Task: estimate the DFT-r2SCAN result for In<sub>2</sub>Au<sub>4</sub>CaBa (R-3m, No. 166).
Answer: density of states at the Fermi level 0.49 per eV per atom

Q: What does r²SCAN with HSE06 band edges give for a lithium atom occupying a magnesium lattice site in Mg<sub>2</sub>SeS (R-3m, No. 166) (in the growth that favours it most) (remark: further charges may be stable)?
A: The formation energy E<sub>f</sub> of the defect with charge 0 for a Fermi level at the top of the valence band is 0.84 eV and the formation energy E<sub>f</sub> of the defect with charge -1 for a Fermi level at the top of the valence band is 1.07 eV.

Q: What does DFT-r2SCAN give for Sc<sub>3</sub>Y<sub>4</sub>S<sub>8</sub> (C2/m, No. 12)?
A: The wavelength at the reflectance minimum is 500 nm and the reflectivity at the dip is 4 %.

Q: What does DFT-r2SCAN give for the (011) surface of Sc3HfCo4 (Pmmm) (ending in ScCo over HfCo and, on the other side, ending in ScCo over ScCo and HfCo)?
A: The surface energy γ̄ (mean of top and bottom surfaces) is 2.22 J/m2 and the tensile surface stress averaged over both faces and all in-plane directions is 1.1 N/m.

Q: What does r²SCAN+rVV10 with HSE06 band edges give for Cl on S's site in Ga2TeS4 (I4/m) (remark: further charges may be stable)?
A: The transition level ε(+/-) measured from the VBM is 1.49 eV and the transition level ε(+/-) measured down from the CBM is 1.10 eV.

Task: estimate the r²SCAN+rVV10 result for C<sub>6</sub>H<sub>4</sub>N<sub>4</sub>S (Pbcn, No. 60).
Answer: S-site V<sub>zz</sub> 18.9 ×10²¹ V/m², sulfur electric field gradient (EFG) asymmetry parameter 0.92, modulus of the sulfur nuclear quadrupole coupling e²Qq/h 31.7 MHz and highest-frequency S NQR line 18.0 MHz

Q: What does DFT-r2SCAN give for a neutral lead vacancy in PbCs (I4<sub>1</sub>/acd, No. 142) (Pb-rich)?
A: The defect formation energy is 1.55 eV.

Task: estimate the DFT-r2SCAN result for NbPd4Cu2 (P1).
Answer: shortest Cu–Cu distance 2.55 Å, shortest Pd–Cu distance 2.62 Å, shortest Nb–Pd distance 2.64 Å and shortest Pd–Pd distance 2.66 Å

Q: What does r²SCAN with HSE06 band edges give for a selenium atom occupying an antimony lattice site in half-Heusler NiScSb (F-43m, No. 216)?
A: The transition level ε(+/0) measured from the VBM is 0.37 eV and the transition level ε(+/0) measured down from the CBM is 0.03 eV.

Q: What does G0W0 from r²SCAN (with r²SCAN's spin-orbit coupling added) give for SnCd<sub>2</sub>SiAs<sub>4</sub> (I-4, No. 82)?
A: The computed spin-orbit-corrected G0W0 minimum direct gap is 0.75 eV and the computed G₀W₀+SOC gap difference E<sub>g</sub>(direct) − E<sub>g</sub>(fundamental) is 0.00 eV.

Task: estimate the DFT-r2SCAN result for beta-AlLi<sub>5</sub>O<sub>4</sub> (remark: without LO-TO splitting).
Answer: highest Γ-point phonon frequency 769 cm^-1

Task: estimate the DFT-r2SCAN result for CuNa<sub>2</sub>F<sub>5</sub> (Imm2, No. 44).
Answer: m<sub>h</sub>* (∥ b) 13 m0, hole effective mass along c 14 m0 and m<sub>h</sub>* along a 50 m0

Task: estimate the r²SCAN shifted to the HSE06 gap result for Pr2Te4O11 (C2/c).
Answer: long-wavelength index of refraction 2.05, high-frequency dielectric constant ε<sub>∞</sub> 4.21, real part of the complex refractive index at 589 nm 2.11, birefringence in the long-wavelength limit 0.216, refractive-index anisotropy at 589 nm 0.242 and constringence 27

Q: What does r²SCAN+U give for Na2MnGeCl6 (R3)?
A: The CBM effective mass is 2.00 m0.

Q: What does r²SCAN+D3(BJ) give for ZnBeMgTe<sub>3</sub> (P3m1, No. 156) (remark: doubtful: it includes the strain energy of another functional's geometry)?
A: The formation energy per atom is -0.61 eV per atom.

Task: estimate the DFT-r2SCAN result for a neutral oxygen vacancy (next to 1 Ge and 3 Zn) in SnZn<sub>4</sub>GeO<sub>8</sub> (C2/m, No. 12) (28-atom cell).
Answer: average outward relaxation of the first-neighbor shell around the defect 0.119 Å and largest atomic shift in the host crystal 0.381 Å

Q: What does Meep, on r²SCAN+rVV10 give for Sb2TeI (R-3m) (gap: own, wavelength: 193, period: 100, width: 30, height: 150)?
A: The polarization extinction ratio (PER) of the wire grid at 193 nm is 6.9 dB and the wire-grid polarizer transmittance at 193 nm is 20 %.

Task: estimate the r²SCAN+rVV10 result for amorphous Hf<sub>0.88</sub>Ti<sub>0.12</sub>O<sub>2</sub> (remark: a learned potential made the glass).
Answer: average Hf Born effective charge Z* 5.07 e, average O Born effective charge Z* -2.52 e and average Ti Born effective charge Z* 4.81 e

Q: What does DFT-r2SCAN give for Ga<sub>2</sub>Pd<sub>4</sub>FeMn (P4/mmm, No. 123)?
A: The Pd-site V<sub>zz</sub> is 0.80 ×10²¹ V/m², the palladium electric field gradient (EFG) asymmetry parameter is 0.65, the modulus of the palladium nuclear quadrupole coupling e²Qq/h is 12.7 MHz and the highest-frequency Pd NQR line is 3.57 MHz.

Task: estimate the DFT-r2SCAN result for thortveitite-type Yb<sub>2</sub>Si<sub>2</sub>O<sub>7</sub> (at 600 K).
Answer: lattice component of thermal conductivity (κ<sub>l</sub>) 3.7 W m-1 K-1, κ<sub>lat</sub> without phonon-isotope scattering 3.7 W m-1 K-1, κ<sub>L</sub> at 100 nm grain size 2.8 W m-1 K-1, lattice component of thermal diffusivity 1.3 mm²/s, heat capacity at constant volume (C<sub>v</sub>) 2.90 MJ/(m³ K) and heat-capacity-weighted phonon–phonon linewidth in per cent of frequency 4.4

Q: What does DFT-r2SCAN give for Co3In2S2 (R-3m)?
A: The average Bader charge of Co is 0.11 e, the average Bader charge of In is 0.63 e and the average Bader charge of S is -0.80 e.

Task: estimate the DFT-HSE06 result for LaPtO3 (P21/m).
Answer: max abs(m) in Pt atomic spheres 0.43 μB and max abs(m) in O atomic spheres 0.14 μB

Task: estimate the DFT-r2SCAN result for Cu<sub>2</sub>Ti<sub>3</sub>O (P4<sub>1</sub>32, No. 213) (remark: the magnetic order is undecided).
Answer: maximum atomic magnetic moment μ<sub>max</sub> 0.43 μB, magnetic polarization J 0.00 T, absolute value of the spin polarization at E<sub>F</sub> 0.00 % and FM stabilisation energy against the most favourable competing order -4 meV per magnetic atom

Q: What does DFT-r2SCAN give for ZrLi<sub>3</sub>NaSe<sub>4</sub> (P-43m, No. 215)?
A: The formation energy per atom is -1.40 eV per atom.

Task: estimate the r²SCAN+rVV10 result for beta-Pb<sub>3</sub>P<sub>2</sub>O<sub>8</sub>.
Answer: stiffness matrix element C<sub>11</sub> 104 GPa, stiffness matrix element C<sub>12</sub> 95.5 GPa, stiffness matrix element C<sub>13</sub> 49.7 GPa, stiffness matrix element C<sub>33</sub> 151 GPa, stiffness matrix element C<sub>44</sub> 27.2 GPa and stiffness matrix element C<sub>14</sub> 5.4 GPa

Task: estimate the r²SCAN + spin-orbit coupling result for electrons as charge carriers in TiC<sub>2</sub>O<sub>6</sub> (P2<sub>1</sub>/c, No. 14).
Answer: absolute Seebeck coefficient S(T = 600 K) at doping level N = 1e+18 cm⁻³ -591 uV/K, absolute Seebeck coefficient S(T = 600 K) at doping level N = 1e+19 cm⁻³ -393 uV/K, absolute Seebeck coefficient S(T = 600 K) at doping level N = 1e+20 cm⁻³ -205 uV/K and absolute Seebeck coefficient S(T = 600 K) at doping level N = 1e+21 cm⁻³ -75 uV/K

Task: estimate the DFT-r2SCAN result for TiZrAs (I4/mmm, No. 139).
Answer: vibrational free energy F<sub>vib</sub> at T = 50 K 37 meV/atom, vibrational free energy F<sub>vib</sub> at T = 100 K 35 meV/atom, vibrational free energy F<sub>vib</sub> at T = 200 K 21 meV/atom, vibrational free energy F<sub>vib</sub> at T = 298 K -3 meV/atom, vibrational free energy F<sub>vib</sub> at T = 600 K -120 meV/atom and vibrational free energy F<sub>vib</sub> at T = 1000 K -333 meV/atom

Task: estimate the RPBE result for Pd<sub>8</sub>Fe<sub>3</sub>(31-2) (C2/m, No. 12) (slab: large).
Answer: RPBE-calculated oxygen adsorption energy ΔE_O* 0.30 eV, CO adsorption energy (RPBE) -0.99 eV and RPBE ΔΔE_ads (O − CO) 1.283 eV

Task: estimate the r²SCAN+rVV10 result for Y6PdBi2 (P-62m).
Answer: modulus of the bismuth nuclear quadrupole coupling e²Qq/h 78.8 MHz and highest-frequency Bi NQR line 13.1 MHz

Q: What does DFT-r2SCAN give for ceria (CeO<sub>2</sub>)?
A: The G is 78 GPa and the Young's modulus (Y) is 206 GPa.
As measured, it has a shear modulus of 82.7 GPa (cubic fluorite, ceramic, ultrasonic shear sound speed and XRD density) and a Young's modulus of 215 GPa (polycrystal, nanoindentation).

Q: What does DFT-HSE06 give for InScO<sub>3</sub> (R-3, No. 148)?
A: The formation energy per atom is -2.65 eV per atom.

Task: estimate the DFT-r2SCAN result for Al<sub>8</sub>IrZr<sub>2</sub> (P4/mmm, No. 123).
Answer: L* 76, color coordinate a* 3, colour coordinate b* 2 and chroma (C*<sub>ab</sub>) 3